DFT results

CaAlGe2 (P-3m1) / DFT (r2SCAN) / plasma frequency ω<sub>p</sub>: 1.49 eV / Fermi-surface rms average of v<sub>F</sub>: 5.03 ×10⁵ m/s / ρλ: 117 ×10⁻¹⁶ Ω m² / ħω_p,min: 1.22 eV / maximum plasma energy ħω_p: 1.61 eV / electrical resistivity times electron mean free path (ρ·λ) for transport along the best axis: 99.5 ×10⁻¹⁶ Ω m²
Na3Cu3P2S8 (P1) / hybrid DFT (HSE06) / formation energy per atom: -0.67 eV atom⁻¹
GaAl<sub>2</sub>BN<sub>4</sub> (No. 121), pressurized to 9 GPa / DFT (r2SCAN) (remark: doubtful: two programs disagree under PBEsol) / κ<sub>L</sub> along the c axis at 300 K: 84.31 W/(m K)
Sc8Te4Se3S (R-3m) / DFT (r2SCAN) / ε<sub>2</sub> at 3 eV excluding the intraband (Drude) term: 5.0 / ε<sub>2</sub> at 5 eV excluding the intraband (Drude) term: 7.5
Ca<sub>2</sub>PtAu (No. 38), Ni-for-Pt substitution, 1-in-6 replacement / DFT (r2SCAN) / average DOS within approximately ±0.4 eV of the Fermi level: 0.379 states/eV per atom
TaW<sub>7</sub> (No. 123) / DFT (r2SCAN) / mean atomic volume: 16.1 Å³ per atom
Cd<sub>3</sub>Hg<sub>3</sub>Se<sub>2</sub>Te<sub>4</sub> (No. 1), Bi-for-Te substitution (4-fold site), 1-in-8 replacement / r²SCAN-L / calculated widest gap in the density of states around E<sub>F</sub>: 0.283 eV / calculated ε(lowest unoccupied) − ε(highest occupied): 0.000 eV
CaMgW2O8 (P21/c) / PBEsol ΔSCF, scaled to measurement / estimated lowest 4f→5d absorption energy of Ce³⁺: 3.37 eV
(SiO<sub>2</sub>)<sub>0.65</sub>(GeO<sub>2</sub>)<sub>0.24</sub>(ZrO<sub>2</sub>)<sub>0.11</sub> glass / r²SCAN+rVV10 (remark: a learned potential made the glass) / material density: 2.817 g/cm3 / elastic modulus: 63.868 GPa / average cation CN: 4.154 / average bond length: 1.707 Å / ΔE<sub>f</sub>: -2.722 eV atom⁻¹
Hf5Si3 (P63/mcm), Sb substituting for Hf (15-fold site), 1 in 20 / HISS / average DOS within approximately ±0.4 eV of the Fermi level: 0.413 states/eV per atom
FrNaSO<sub>4</sub> (No. 11) / r²SCAN+SOC / spin-orbit-induced spin splitting in the valence band: 0.00 meV / coefficient α of the SOC-induced valence-band spin splitting: 0.00 eV Å / conduction-band spin splitting: 0.00 meV / coefficient α of the linear-in-k spin splitting in the conduction band: 0.00 eV Å
Rb<sub>5</sub>YO<sub>4</sub> (No. 59) / r²SCAN+rVV10 / average Bader charge of Rb: 0.79 e / average Bader charge of Y: 2.02 e / average Bader charge of O: -1.49 e
Ba3Cr2S6 (R-3c) / DFT (r2SCAN) (remark: without LO-TO splitting) / highest phonon wavenumber at q = 0 (without LO–TO splitting): 325 cm⁻¹
A-type lanthana, vacancy on the La sublattice next to an Al-for-La substitution / DFT (r2SCAN) (remark: the host may rearrange around Al_La–v_La(-1); Al_La–v_La can rearrange into a lower defect) / metastable double acceptor level (−/2−) above E<sub>v</sub>: 0.96 eV
Ca₂NiO₆Ru (#12), Ru-99 Mossbauer data / DFT (r2SCAN) / Ru isomer shift δ (vs. Ru metal): 0.23 mm/s / nuclear quadrupole coupling constant of ruthenium: 0.32 mm/s / principal component of the electric field gradient at the ruthenium site: 4.09 ×10²¹ V/m² / asymmetry parameter of the electric field gradient at Ru: 0.22
zinc-blende GaN (F-43m), -1.6% biaxial strain in the (001) plane / DFT-PBEsol / strain energy: 4.952 meV per atom / average in-plane stress (σ<sub>xx</sub> + σ<sub>yy</sub>)/2 (tensile > 0): -4.361 GPa